Calculated properties

compound & space group & case & experimental value & theory & remark & result \\
\hline
monoclinic Pt$_{3}$Si (11$\bar{1}$)/cubic SrPd$_{2}$ (111) stack & - & - & - & r2SCAN+rVV10 & - & ideal work of separation (W$_{sep}$) 2.80 J m-2; shortest nearest-neighbour distance across the interface 2.39 Å; contact potential difference Φ(Pt$_{3}$Si) − Φ(SrPd$_{2}$) 2.50 eV \\
Sn$_{2}$NiF$_{6}$ & P$\bar{3}$, #147 & isolated sheet, number of layers: 1 & - & r2SCAN+rVV10 & - & calculated bandgap energy 3.05 eV \\
Sc$_{5}$GeS$_{4}$ & I4/m, #87 & - & - & r2SCAN meta-GGA & - & SC gap 0.068 meV; London length λ$_{L}$ 49 nm; coherence length 1400 nm; γ (with electron-phonon mass enhancement) 14 mJ/(K² mol of formula units); sum of the spin-up and spin-down DOS at the Fermi energy 0.43 per eV per atom; unscreened plasma energy ħω_pl 4.8 eV \\
Sc2MgRh & P4/mmm & - & - & r2SCAN meta-GGA & - & real part ε$_{1}$ of the complex permittivity for 633 nm light -4.2; ε″(633 nm) 15 \\
monolayer ZrS$_{3}$/Rh (111) interface & - & - & - & r2SCAN+rVV10 & the sheet didn't stay whole & unrelaxed separation energy per unit area 2.65 J m-2; interface distance d 1.97 Å; WF of the contact 5.21 eV; shift of the vacuum level caused by the 2D overlayer -0.157 eV \\
CaSiN$_{2}$ & Pna2$_{1}$, #33 & - & CaSiN2 (Pbca): volume = 12.11 Å³/atom (150 K, diffraction) & r2SCAN meta-GGA & - & mean atomic volume 12.4 A^3/atom \\
Nb$_{4}$W$_{2}$CoPt & R$\bar{3}$m, #166 & - & - & HSE06 hybrid DFT & - & net spin moment 0.10 μB per atom \\
LaGaSe$_{2}$ & Cm, #8 & - & - & r2SCAN+rVV10 and r2SCAN & - & Fröhlich polaron constant α of conduction electrons 0.820; polaron binding energy for electrons 18 meV; polaron effective mass m*$_{p}$ (electron) 0.67 m₀; hole Fröhlich parameter α$_{h}$ 0.642; polaronic binding energy of a hole 14 meV; polaron-renormalised hole mass 0.41 m₀ \\
HgGa$_{2}$SeS$_{3}$ & P1, #1 & - & - & r2SCAN meta-GGA & - & DOS-weighted average of E − E$_{VBM}$ over occupied Se 4p states -1.95 eV; occupation n_3p per S atom 4.7; DOS-weighted average of E − E$_{VBM}$ over occupied S 3p states -2.29 eV \\
TbNi2Ge2(100) surface & I4/mmm & 4.0 Å film & - & HSE06 hybrid DFT & - & calculated bandgap energy 0.00 eV \\
Ca$_{2}$MnPd$_{3}$Sb$_{4}$ & P$\bar{4}$m2, #115 & - & - & r2SCAN meta-GGA & - & local magnetic moment on Mn 4.05 μB \\
48.4SnO$_{2}$·13.7Ga$_{2}$O$_{3}$·27.3ZnO·10.6Al$_{2}$O$_{3}$ glass & - & - & - & r2SCAN+rVV10 & a learned potential made the glass; this method failed its lab check; its conductivities tend to be low & thermal conductivity at 300 K from Allen-Feldman theory 0.826 W/mK; thermal diffusivity at 300 K 0.325 mm²/s \\
CoCu$_{2}$Al$_{8}$ & C2/m, #12 & - & - & r2SCAN meta-GGA & - & average Bader charge of Co -4.28 e; average Bader charge of Cu -2.15 e; average Bader charge of Al 1.07 e \\
YSnSb$_{2}$ & P4/mmm, #123 & - & - & DFT (PBEsol) & doubtful: the cell and its end members may not have kept one structure & alloy formation enthalpy from the Fm$\bar{3}$m parent compounds SnSb and YSb 115.5 meV atom⁻¹ \\
Gd4Sb3 & I-43d & Zr substituting for Gd, 1 in 16 & - & HSE06 hybrid DFT & - & substitution energy 1.30 eV \\
amorphous Sr48Si47Ti5 oxynitride with 27% N & - & - & - & a learned potential & - & mass density ρ$_{m}$ 3.692 g/cm³; number density 66.382 atoms/nm³; average cation coordination number 5.373 \\